kesterite Cu2ZnGeS4 (space group I-4, No. 82) by r²SCAN+rVV10 -> volume 18.3 Å³/atom
W (space group Im-3m, No. 229) by DFT-PBE -> volume 16.2 Å³/atom; vs experiment: volume 15.85 Å³/atom (298 K, diffraction)
CsNiO2 (space group Cmce, No. 64) by r²SCAN+U -> volume 18.9 Å³/atom
LaIr2Si (space group I41/amd) by DFT-PBE -> volume 19.2 Å³/atom
YAl2C2 (space group P-3m1, No. 164) by DFT-r2SCAN -> volume 12.8 Å³/atom
Sr2ZnAs2 (space group Ibam) by r²SCAN+rVV10 -> volume 26.6 Å³/atom
Sr2MoWO8 (space group I-4) by DFT-PBEsol -> volume 14.5 Å³/atom
B4AsN3 (space group P-43m, No. 215) by DFT-r2SCAN -> volume 7.7 Å³/atom